First-principles data

## InAl2P3 [#9], vacant phosphorus site, on the 4a site, fractional coordinates 0.14, 0.09, 0.39
r2SCAN with HSE06 band edges results
transition level above valence band (+3/+1): 0.18 eV
transition level below conduction band (+3/+1): 2.14 eV
transition level above valence band (+1/0): 1.43 eV
transition level below conduction band (+1/0): 0.89 eV
transition level above valence band (0/-1): 1.52 eV
transition level below conduction band (0/-1): 0.80 eV

## Mg2Al2Te2Se3 [#164]
r2SCAN+rVV10 results
elastic constant (C11): 86.4 GPa
elastic constant (C12): 28.9 GPa
elastic constant (C13): 12.2 GPa
elastic constant (C33): 48.9 GPa
elastic constant (C44): 12.4 GPa
elastic constant (C14): 2.2 GPa

## Cr2AlSi3 [#99]
r2SCAN results
mean Bader basin volume (Cr): 11.9 Å³
mean Bader basin volume (Al): 6.4 Å³
mean Bader basin volume (Si): 14.2 Å³

## AgCa on amorphous ZrO2
r2SCAN results
remark: a learned potential made the glass; this method failed a lab check: effective work function on HfO₂
effective work function: 3.56 eV

## glassy arsenic-antimony-tellurium-selenium (28 at.% As, 6 at.% Sb, 52 at.% Te and 14 at.% Se)
r2SCAN+rVV10 results
remark: a learned potential made the glass
electronic dielectric constant: 14.4
static dielectric constant: 30.1

## W2MoSiC4 [#156]
PET-OMat-S (machine-learned potential) results
bulk modulus: 221 GPa

## Rb3KSb2O5 [#8]
r2SCAN results
energy above hull: 13 meV/atom
cohesive energy: 3.68 eV/atom
density: 4.00 g/cm³
formation energy with spin-orbit coupling: -1.640 eV/atom

## TiTcPdAl [#216]
PBEsol results
formation energy: -0.66 eV per atom

## Na2HgO2(110) [#139]
the study of adsorption in HSE06 (starting from r2SCAN's structures) results
adsorption energy of H by HSE06: -0.02 eV

## La2WO6 [#19]
HSE06 results
theoretical band gap: 4.86 eV

## Te2Se [#160], holes
HSE06 with spin–orbit coupling results
Seebeck coefficient at 900 K (doping 1e+18 per cm³): -5 μV/K
Seebeck coefficient at 900 K (doping 1e+19 per cm³): 236 μV/K
Seebeck coefficient at 900 K (doping 1e+20 per cm³): 362 μV/K
Seebeck coefficient at 900 K (doping 1e+21 per cm³): 180 μV/K

## rocksalt NpS, under biaxial strain of +0.8% in the (001) plane
PBEsol results
density of states within about 0.2 eV of the Fermi level: 3.017 states/eV per atom
mean Fermi velocity: 1.141 10⁵ m/s
spin polarisation near the Fermi level: 78.69 %
largest spin moment on one atom: 3.589 μB
mean in-plane stress, positive in tension: 2.434 GPa
expt.: unstrained NpS (Fm-3m): ordered moment = 0.7 μB (for Np)

## CuAuZn4 [#12]
r2SCAN results
states at the Fermi level per eV per atom of its element (Cu 3d): 0.065
states at the Fermi level per eV per atom of its element (Au 5d): 0.055
states at the Fermi level per eV per atom of its element (Zn 3d): 0.006

## Al2GeTe [#122], at T = 600 K
r2SCAN+rVV10 results
cubic forces at classical thermal displacements percent of harmonic: 25
four phonon percent of heat carrying phonons scattering: 18
tunnelling percent of conductivity: 2

## LaYGa [#62]
r2SCAN results
field gradient Vzz (Ga): 1.05 ×10²¹ V/m²
field gradient's asymmetry (Ga): 0.02
quadrupole coupling size (Ga): 4.34 MHz
highest NQR line (Ga): 2.17 MHz

## Rb2AsH [Cmcm]
r2SCAN+rVV10 results
energy above hull: 0.0 meV/atom
cohesive energy: 2.23 eV/atom
density: 2.92 g/cm³

## Ga4CO4 [#36]
r2SCAN results
bulk modulus: 123 GPa

## Hf3Ti3Mo2WCu3 [#44]
r2SCAN results
density of states within about 0.4 eV of the Fermi level: 0.706 states/eV per atom
highest zone-centre vibration of the computed cell: 249.4 cm⁻¹
energy of mixing from HfTiMoCu and HfTiWCu in the F-43m structure: -1.124 meV/atom

## CrTa4Se4 [#55]
r2SCAN+rVV10 results
elastic constant (C11): 36.9 GPa
elastic constant (C12): 10.7 GPa
elastic constant (C13): 19.3 GPa
elastic constant (C22): 36.3 GPa
elastic constant (C23): 11.0 GPa
elastic constant (C33): 294 GPa

## CoP3 skutterudite
HSE06 results
theoretical band gap: 0.19 eV
expt.: band gap = 0.43 eV (skutterudite, 298 K)

## Ta2W2Re [#107]
HSE06 results
lowest optical phonon at the zone centre (negative if imaginary): 104.1 cm⁻¹

## Zn4P6N12Te [#217]
r2SCAN results
rms displacement along one axis at 298 K (Zn): 0.076 Å
rms displacement along one axis at 298 K (P): 0.053 Å
rms displacement along one axis at 298 K (N): 0.066 Å
rms displacement along one axis at 298 K (Te): 0.078 Å

## Nb [#229], uniaxial strain ∥ [001]: +1.5%
PBEsol results
density of states within about 0.2 eV of the Fermi level: 1.518 states/eV per atom
mean Fermi velocity: 5.624 10⁵ m/s
Drude plasma energy (mean over directions): 9.372 eV
Drude plasma energy (in the basal plane): 9.427 eV
Drude plasma energy (along c): 9.262 eV
resistivity times mean free path, ρλ (mean over directions): 3.847 10⁻¹⁶ Ω m²
expt.: unstrained Nb (Im-3m): plasma energy = 7.21 eV (from infrared Drude fit, optical), plasma energy = 7.91 eV (from infrared Drude fit, optical), product of resistivity and mean free path = 3.72 10⁻¹⁶ Ω m² (the material constant of Mayadas et al.)

## Cd2As3At [#15]
r2SCAN+rVV10 results
electrons per atom (filled shells, At 6p): 5.6
band centre from the valence band top (filled shells, At 6p): -2.31 eV